Formula	Symmetry	Case	Functional	Average volume per atom [Å³ per atom]	experiment
Zr6WPt	I4/mmm	-	r²SCAN-L	21	-
Co₃Si	P6₃/mmc	-	GGA-PBEsol	10	-
AgPtF₆	P1̄	-	r2SCAN meta-GGA	14	-
C₁₄H₁₂N₂O₁₀Pd	P1̄	-	r²SCAN+rVV10	10	-
In₄BNAs₄	R3m	-	PET-OMat-S (machine-learned potential)	23	-
Mg₂In₂O₅	R3m	-	PET-MAD-S 1.6 (machine-learned potential)	13	-
La₃RhC₄	C2/m	-	r2SCAN meta-GGA	18	-
CdSbAs	P3m1	-	r2SCAN meta-GGA	25	-
Sm₂Cu₂Cd	P4/mbm	-	r2SCAN meta-GGA	22	-
HgCdTeS	R3m	-	HSE06+D3	29	-
Pr₃AsS₅Cl₂	Cc	-	r2SCAN meta-GGA	25	-
CoO₂	Ia3̄	-	r²SCAN+U	16	CoO2 (Cm): volume 10.12 Å³/atom (diffraction)
Ti2ZrC	P63/mmc	-	r2SCAN meta-GGA	16	-
Sr₆SnO₈	Fm3̄m	-	rigid-ion Morse (force field)	18	-
CsK₂NaGe₉	I4mm	-	r2SCAN meta-GGA	32	-
TiZr₂N	Immm	-	PET-MAD-S 1.6 (machine-learned potential)	17	-
Sc₈P₃Te₄S	R3̄m	-	r2SCAN meta-GGA	22	-
PdS2	C2/c	-	r2SCAN meta-GGA	18	PdS2 (Pbca): volume 18.99 Å³/atom (diffraction)
Rh₅Sn	Cmmm	-	r²SCAN+rVV10	14	-
CuAuZn4	C2/m	-	r2SCAN meta-GGA	14	-
MgY₂Co₂	Immm	at 1.5 GPa	PET-OMat-S (machine-learned potential)	19	-
Cu2SiS3	Imm2	-	r2SCAN meta-GGA	17	-
CuHg₂AlTe₃Se	Pc	-	GGA-PBEsol	29	-
La2NiZn	Amm2	-	PET-OMat-S (machine-learned potential)	25	-